Simulation summary

Q: What does DFT (PBEsol) give for TaRu3C (space group Pm-3m, No. 221) (wavelength: 633, thickness: 10)?
A: The b* is -4, the metric chroma (C*) is 5, the solar absorptivity of a planar surface is 43 %, the visible light transmission (VLT) at 10 nm film thickness is 9 %, the energy width of the hyperbolic regime is 0.00 eV and the reflectance contrast between polarisations at 633 nm is 0 points.

Q: What does DFT (LDA) give for Ti2RuCu (space group P4mm, No. 99)?
A: The DOS near E_F (about ±0.2 eV) is 0.957 states/eV per atom and the average v_F is 2.681 10⁵ m/s.

Q: What does r2SCAN+rVV10 give for AgFeCrO5 (space group C2/c, No. 15)?
A: The theoretical VBM–CBM gap is 0.33 eV.

Q: What does DFT (r2SCAN) give for Mg2SiTe4 (space group Pnma, No. 62) (remark: without LO-TO splitting)?
A: The top zone-centre optical mode is 389 1/cm.

Task: estimate the DFT (PBEsol) result for Al3P2Sb (space group I-4m2) (-0.8% biaxial strain in the (001) plane).
Answer: mean atomic volume 22.9 Å3/atom

Task: estimate the SCAN result for wurtzite lithium iodide (sheared by +4.5% between the [11-20] and [0001] axes).
Answer: strain energy 0.354 meV per atom and shear stress σ_s 0.106 GPa

In the lab, GeO2 (P42/mnm) shows an electronic permittivity of 4.4 (along c).
Task: estimate the DFT (PBEsol) result for ideal beta-cristobalite germanium dioxide.
Answer: frequency of the lowest Γ-point optical mode (negative values denote imaginary frequencies) -151.5 1/cm and mean electronic dielectric constant ε_∞ 2.379

Task: estimate the PET-MAD-S 1.6 (machine-learned potential) result for LiCuIBr (space group P3m1).
Answer: frequency of the lowest Γ-point optical mode (negative values denote imaginary frequencies) 36.24 1/cm

Q: What does DFT (r2SCAN) give for K2NaZn3P3 (space group P-62m, No. 189) (remark: without LO-TO splitting)?
A: The top zone-centre optical mode is 382 1/cm.

In experiments on TiSe2 (P-3m1), the density is 5.26 g/cm³ (hexagonal) and the cohesive energy is 4.49 eV per atom (heats of formation).
Q: What does DFT (PBE) give for titanium diselenide (space group P-3m1, No. 164)?
A: The density is 4.68 g/cc, the energy relative to the most stable decomposition products is -37 meV per atom, the cohesive energy (E_coh) is 4.63 eV/atom and the electronic DOS g(E_F) is 0.30 per eV per atom.

Q: What does r2SCAN+D3(BJ) give for TiPBr (space group P3m1, No. 156)?
A: The unit cell dimension a is 3.534 angstrom and the unit-cell edge length c is 6.058 angstrom.

Q: What does r2SCAN+U give for NiCr2TiO6 (space group R3, No. 146)?
A: The E_f is -2.41 eV/atom.

Q: What does r2SCAN (Freysoldt) give for Al45Ga3N48 doped with sulfur?
A: The depth of the (+/−) level is -0.167 eV and the effective correlation energy U is 0.536 eV.

Task: estimate the DFT (PBEsol) result for Ti2Cd (space group I4/mmm, No. 139) (under biaxial strain of -0.8% in the (001) plane).
Answer: frequency of the lowest Γ-point optical mode (negative values denote imaginary frequencies) 107.0 1/cm, phonon-limited basal-plane resistivity at 300 K 30.35 μΩ-cm, 300 K lattice-scattering resistivity along c 33.87 μΩ-cm, dimensionless electron–phonon coupling λ_el-ph 0.380 and electronic MFP λ_e (T = 300 K) 7.356 nm

Q: What does PET-OMat-S (machine-learned potential) give for a neutral Si monovacancy (site 4 of 10) in Ge2Si5 (space group P1, No. 1) (28-atom cell, Si-rich growth conditions)?
A: The energy of formation is 2.74 eV.

Task: estimate the DFT (PBE) result for BaIrAl4Si2 (space group P4/mmm, No. 123) (nonmagnetic calculation).
Answer: density 5.30 g/cc, cohesive energy (E_coh) 4.55 eV/atom and electronic DOS g(E_F) 0.28 per eV per atom

Q: What does r2SCAN+rVV10 give for KMo3Se9 (space group P1, No. 1)?
A: The density is 5.46 g/cc, the energy relative to the most stable decomposition products is 62 meV per atom, the cohesive energy (E_coh) is 3.97 eV/atom and the electronic DOS g(E_F) is 0.08 per eV per atom.

Q: What does CHGNet 0.3.0 (machine-learned potential) give for ordered Hf0.5Zr0.5C (space group P4/mmm, No. 123) (superlattice with 1/1 periodicity)?
A: The mean atomic volume is 12.9 Å3/atom.

Q: What does DFT (PBEsol) give for TiTaW2Mo4 (space group P4/mmm, No. 123)?
A: The frequency of the lowest Γ-point optical mode (negative values denote imaginary frequencies) is 119.4 1/cm.

In the lab, SiC (6H, P63mc) shows a work function of 4.7 eV (300 K, n-type).
Task: estimate the DFT (PBEsol) result for the (11-20) surface of SiC (space group R-3m) (13.9 Å film).
Answer: work function 4.87 eV

Q: What does DFT (PBEsol) give for Rb2PtC2 (space group P-3m1, No. 164)?
A: The frequency of the lowest Γ-point optical mode (negative values denote imaginary frequencies) is 36.80 1/cm, the average lattice thermal conductivity at 300 K is 7.163 W/(m·K), the 300 K lattice thermal conductivity (LTC) transverse to the c axis is 1.475 W/(m·K), the c-axis phonon thermal conductivity κ_ph at T = 300 K is 18.54 W/(m·K) and the directionally averaged lattice thermal conductivity at 300 K without isotope scattering is 7.225 W/(m·K).

Q: What does DFT (r2SCAN) give for filled skutterudite CeFe4Sb12?
A: The E_f is -0.12 eV/atom.

Q: What does DFT (r2SCAN) give for BaGeSi (space group P3m1, No. 156)?
A: The theoretical VBM–CBM gap is 0.00 eV.

Q: What does DFT (PBEsol) give for yttrium oxyselenide (space group P-3m1, No. 164)?
A: The frequency of the lowest Γ-point optical mode (negative values denote imaginary frequencies) is 138.9 1/cm and the mean electronic dielectric constant ε_∞ is 5.662.

Task: estimate the hybrid DFT (HSE06) result for Sr2ScOsO6 (space group C2/m, No. 12).
Answer: theoretical E_g^dir 2.16 eV

Task: estimate the r2SCAN+rVV10 result for PtSc6Cl10 (space group C2/m, No. 12).
Answer: E_f -2.12 eV/atom

Q: What does DFT (PBE) give for SrGaSiH (space group P3m1)?
A: The harmonic mean of the directional hole effective masses is 0.499 m_e.

Q: What does DFT (r2SCAN) give for LiFe4P (space group I422, No. 97)?
A: The density is 6.39 g/cc, the cohesive energy (E_coh) is 3.99 eV/atom and the electronic DOS g(E_F) is 0.349 per eV per atom.

Q: What does DFT (PBEsol) give for SnSiO3 (space group R-3)?
A: The frequency of the lowest Γ-point optical mode (negative values denote imaginary frequencies) is 119.0 1/cm, the mean electronic dielectric constant ε_∞ is 4.611, the long-wavelength index of refraction (isotropic average) is 2.147 and the refractive index difference n_e − n_o is 0.008.

Task: estimate the DFT (PBEsol) result for Ta3Mo (space group P4/mmm, No. 123).
Answer: ρ(300 K) 11.4 μΩ-cm

Task: estimate the hybrid DFT (HSE06) result for Pb2OsBr6 (space group Fm-3m, No. 225).
Answer: theoretical VBM–CBM gap 0.24 eV

Q: What does DFT (PBEsol) give for YTh3 (space group R-3m, No. 166)?
A: The mean atomic volume is 30.4 Å3/atom.